{"compound": "Pb2BaTe2Se", "space_group": "No. 71", "system": "lattice parameters set to SrPb2Te2Se values", "method": "AK13", "calculated electronic band gap [eV]": 1.93}
{"compound": "C2H7N3S2", "space_group": "No. 2", "method": "rVV10", "calculated electronic band gap [eV]": 1.41}
{"compound": "Ag2MgLa3", "space_group": "No. 123", "method": "r2SCAN meta-GGA", "calculated electronic band gap [eV]": 0.00}
{"compound": "Pd6Sb2Se", "space_group": "No. 189", "method": "HSE06 hybrid DFT", "calculated electronic band gap [eV]": 0.00}
{"compound": "TaCeO4Br", "space_group": "No. 12", "method": "HSE06 hybrid DFT", "calculated electronic band gap [eV]": 1.70}
{"compound": "AuK2P", "space_group": "No. 63", "method": "HSE06 hybrid DFT", "calculated electronic band gap [eV]": 1.48}
{"compound": "HgP2", "space_group": "Pna21", "method": "HSE06 hybrid DFT", "calculated electronic band gap [eV]": 1.93}
{"compound": "tetragonal BiOCl", "space_group": "P4/nmm", "method": "HSE06 hybrid DFT", "calculated electronic band gap [eV]": 3.61, "lab value": "band gap 3.46 eV (experimental value quoted from Springer Materials)"}